Calculations on CdZnIn4O8 in R3m with HSE06 yield a unit-cell parameter a of 6.447 angstrom, a lattice parameter c of 15.44 angstrom, a mass per unit volume of 6.855 g/cm^3, a mean nearest-neighbor separation of 2.115 angstrom and a mean interatomic distance between indium and its 4 nearest neighbouring atoms of 2.142 angstrom. With r²SCAN, we obtain for tetragonal LaAuZnAl₂ in I-4m2 a unit-cell parameter a of 4.411 angstrom, a lattice parameter c of 10.57 angstrom, a mass per unit volume of 7.351 g/cm^3 and a mean nearest-neighbor separation of 2.741 angstrom. With PBEsol, we obtain for rhombohedral MnWF₆ in R-3 (remark: doubtful) a unit-cell parameter a of 5.544 angstrom and a lattice parameter c of 14.10 angstrom. With BEEF-vdW, we obtain for cubic EuF₂ (europium(II) fluoride) in Fm-3m a unit-cell parameter a of 5.956 angstrom. Experimentally, EuF2 (Fm-3m) has a = 5.8 Å (fluorite, 298 K). Calculations on vanadium-site Nb in monoclinic ScAgV₂O₇ in C2 (on 1 of 6 sublattice sites) with HSE06 yield a unit-cell parameter a of 7.351 angstrom, a unit-cell parameter b of 8.645 angstrom, a lattice parameter c of 4.988 angstrom, a mean dopant-site bond length (CN = 4) of 1.839 angstrom and a ΔV/V (per-atom volumes) of 1.616 %. Calculations on CdI2-type nickel dioxide with r2SCAN+D3(BJ) yield a unit-cell parameter a of 2.780 angstrom and a lattice parameter c of 4.351 angstrom. Calculations on tetragonal ZrNi₂Si₂ in I4/mmm with r²SCAN yield a unit-cell parameter a of 3.751 angstrom, a lattice parameter c of 9.642 angstrom, a mass per unit volume of 6.484 g/cm^3, a mean nearest-neighbor separation of 2.381 angstrom, a minimum first-shell coordination distance d_min of Zr of 2.896 angstrom and a longest center-to-vertex distance in the Zr coordination polyhedron of 3.054 angstrom. Measurements on it find a = 3.75, c = 9.68 Å (diffraction). Calculations on orthorhombic CdZrO₃ (cadmium zirconate) in Pnma (at 20 GPa) with HSE06 yield a unit-cell parameter a of 5.561 angstrom, a unit-cell parameter b of 7.775 angstrom, a lattice parameter c of 5.337 angstrom, a mass per unit volume of 7.243 g/cm^3, a mean nearest-neighbor separation of 2.077 angstrom and a minimum first-shell coordination distance d_min of O of 2.042 angstrom. With r²SCAN, we obtain for tetragonal Pb₂HgSTe₂ in I4/mmm (at 4.5 GPa) a unit-cell parameter a of 4.450 angstrom, a lattice parameter c of 17.42 angstrom, a mass per unit volume of 8.688 g/cm^3, a mean nearest-neighbor separation of 2.706 angstrom and a ⟨d_NN⟩ (Hg site, 6-fold coordination) of 3.019 angstrom. With PBEsol, we obtain for monoclinic Y₄FeRuCo₂ in Pm (biaxial ε_∥ = +1.5%, (010) plane) a unit-cell parameter a of 5.511 angstrom, a unit-cell parameter b of 3.833 angstrom, a lattice parameter c of 8.096 angstrom, a mass per unit volume of 6.387 g/cm^3, a mean nearest-neighbor separation of 2.564 angstrom and a minimum first-shell coordination distance d_min of Fe of 2.190 angstrom. With r²SCAN, we obtain for hexagonal Hf₄C₂AsS in P-6m2 (+1% axial strain in the [0001] direction) a unit-cell parameter a of 3.391 angstrom, a lattice parameter c of 12.31 angstrom, a mass per unit volume of 11.45 g/cm^3, a mean nearest-neighbor separation of 2.401 angstrom, a minimum first-shell coordination distance d_min of C of 2.293 angstrom and a longest center-to-vertex distance in the C coordination polyhedron of 2.317 angstrom. With HSE06, we obtain for Sc2GaN3 in I4/mmm (+2% biaxial strain in the (001) plane) a unit-cell parameter a of 3.202 angstrom, a lattice parameter c of 12.96 angstrom, a mass per unit volume of 5.037 g/cm^3, a mean nearest-neighbor separation of 2.105 angstrom, a minimum first-shell coordination distance d_min of Sc of 2.107 angstrom and a longest center-to-vertex distance in the Sc coordination polyhedron of 2.272 angstrom.